Experimental results

composition	conventional cell volume (experimental)
CoAl2O4 (spinel, Fd-3m, Z = 8)	532.6 Å³, or 9.51 Å³ per atom
KAl11O17 (β-alumina, P63/mmc, 58 atoms per cell)	612.2 Å³, or 10.55 Å³ per atom
ZnF2 (rutile, P42/mnm, 6 atoms per cell)	69.14 Å³, or 11.52 Å³ per atom
C5H4O4N2 (P21, 30 atoms per cell, 293 K, diffraction)	321.2 Å³, or 10.71 Å³ per atom
Ti9Fe2B8Ru18 (P4/mbm, 74 atoms per cell, 293 K, diffraction)	911.5 Å³, or 12.32 Å³ per atom
CrNbF6 (I4/mmm, 16 atoms per cell, powder diffraction)	259.5 Å³, or 16.22 Å³ per atom
CeC2 (I4/mmm, Z = 2, diffraction)	97.57 Å³, or 16.26 Å³ per atom
CuH14C4N2Cl4 (P21/c, Z = 2, 295 K, diffraction)	519.1 Å³, or 10.38 Å³ per atom
CoBe5 (UNi5 type, F-43m, 24 atoms per cell)	200.4 Å³, or 8.35 Å³ per atom
LiCo6Ge6 (P6/mmm, Z = 1, diffraction)	170.6 Å³, or 13.12 Å³ per atom
Y3Sb4Au3 (I-43d, Z = 4, diffraction)	946.4 Å³, or 23.66 Å³ per atom
Cr3H14C6N2O10 (P-1, Z = 2, 273 K, diffraction)	689.3 Å³, or 9.85 Å³ per atom